First-principles data

Crystal, Space group, Case, Method, Atomic volume [Å³ per atom], observed
Np1 O10 Pu4, "I4/m, tetragonal", -, r²SCAN, 13.2, -
Al2 O6 Sr3, "C2/c, monoclinic", -, r²SCAN, 14.0, -
Nb2 Pt3, "I4/mmm, tetragonal", -, r²SCAN, 16.0, -
Ag2 O4 Pb1 Si1, "I4̄, tetragonal", pressure: 12 GPa, GGA-PBEsol, 12.8, -
I2 Ra1, "Fm3̄m, cubic", -, r²SCAN, 51.2, -
Al1 Ti2 Zr1, "Cmcm, orthorhombic", -, r²SCAN, 18.2, -
As1 O4 P1, "Cmcm, orthorhombic", -, HSE, 13.8, As1 O4 P1 (Pnma): volume = 12.71 Å³/atom (diffraction)
Cu1 In1 S8 V4, "I4̄m2, tetragonal", -, r²SCAN, 18.4, -
ordered Ba₀.₇₅Ca₀.₂₅Se, "P4/mmm, tetragonal", -, GGA-PBEsol, 33.0, -
SrAcCuO4, Cmcm, -, r²SCAN, 13.7, -
M-YTaO₄, -, -, DFT-LDA, 11.7, YTaO4 (P2/c): volume = 12.21 Å³/atom (diffraction)
AgPSe4, C2/c, -, r2SCAN+rVV10, 27.6, -
Au1 Rb1 S2, "P4/mbm, tetragonal", -, SevenNet-l3i5 (machine-learned potential), 27.4, -
Ir1 Ni5 Ta1 Ti1, "Pmm2, orthorhombic", (010) in-plane biaxial strain of -1.5%, HSE12, 11.9, -
Be1 Ca3 N2 O1, "P4/mmm, tetragonal", -, MACE-MPA-0 (machine-learned potential), 14.6, -
Ni4PdAlAs, P4/mmm, -, r²SCAN, 12.5, -